compound; symmetry; case; theory; bulk modulus [GPa]; observed
CaRuAl4As2; R-3m; -; r²SCAN; 82; -
Bi(IO3)(SeO3); P21/c; -; r2SCAN+rVV10; 49; -
Nb₂Te₃; P2₁/m; -; r²SCAN; 43; -
rocksalt silver monoiodide; -; -; AFQMC; 41; bulk modulus 26 GPa (B1, 298 K, high-pressure phase, extrapolated to zero pressure, Birch-Murnaghan fit with K0' assumed 5.4, high-pressure X-ray diffraction)
orthorhombic CaZrO3; Pnma; -; vdW-DF3-opt2; 158; bulk modulus 154 GPa (high-pressure diffraction)
MgSc6Se8; Fm-3m; -; r²SCAN; 78; -
HfCrIn5; P4/mmm; -; r²SCAN; 70; -
zincblende cadmium(II) telluride; F4̄3m; at a pressure of 3 GPa; PBEsol; 56; CdTe (F-43m) at ambient pressure: bulk modulus 42.1 GPa
NbV₂Rh₃; P4/mmm; -; PBEsol; 252; -
KMg₂Cd₂As₃; R3̄m; -; SevenNet-l3i5 (machine-learned potential); 33; -
Pd₂AlCu; Pmma; (2+2) SL; SevenNet-0 (machine-learned potential); 158; -
SrBiCuS₃; P2₁/m; -; r²SCAN; 55; -
Sr₃ZnRhO₆; R3̄c; -; r²SCAN; 118; -
Ta₃V₃B₄; Amm2; -; r²SCAN; 273; -
La₂ZrIr₄Ge₃; P4̄m2; -; r²SCAN; 155; -
Mg₃CdO₄; Cmmm; -; r²SCAN; 159; -